First-principles data

According to HSE06+BSE, KNa2CuO2 in #139 has a binding energy of the lowest Q = 0 exciton of 1.855 eV and a photon energy of the first optically allowed exciton resonance of 2.815 eV.
At the HSE06+BSE level, CaO2 (calcium peroxide) in #63 (-3% biaxial strain in the (001) plane) shows a binding energy of the lowest Q = 0 exciton of 2.565 eV and a n at 589 nm including e–h interaction of 1.753. In the lab, unstrained CaO2 (tetragonal, I4/mmm) shows a refractive index of 1.895 (at 589 nm).
At the G0W0+BSE level, PbGe4O9 in C2 (+1.2% uniaxial strain along [100]) shows a binding energy of the lowest Q = 0 exciton of 0.832 eV, a photon energy of the first optically allowed exciton resonance of 4.691 eV and a n at 589 nm including e–h interaction of 2.051. When unstrained PbGe4O9 (otjisumeite) is measured, the refractive index is 1.943 (single crystal, at 589 nm, greatest principal value).
According to G0W0+BSE, SO2 (sulfur dioxide) in #41 (at 2 GPa) has a binding energy of the lowest Q = 0 exciton of 3.279 eV, a photon energy of the first optically allowed exciton resonance of 3.624 eV and a n at 589 nm including e–h interaction of 1.636. In experiments on SO2 (Aea2), the refractive index is 1.48 (film, at 670 nm, 85 K, two-angle laser interferometry).
According to HSE06+BSE, RbLiCrO4 in #159 has a binding energy of the lowest Q = 0 exciton of 3.232 eV.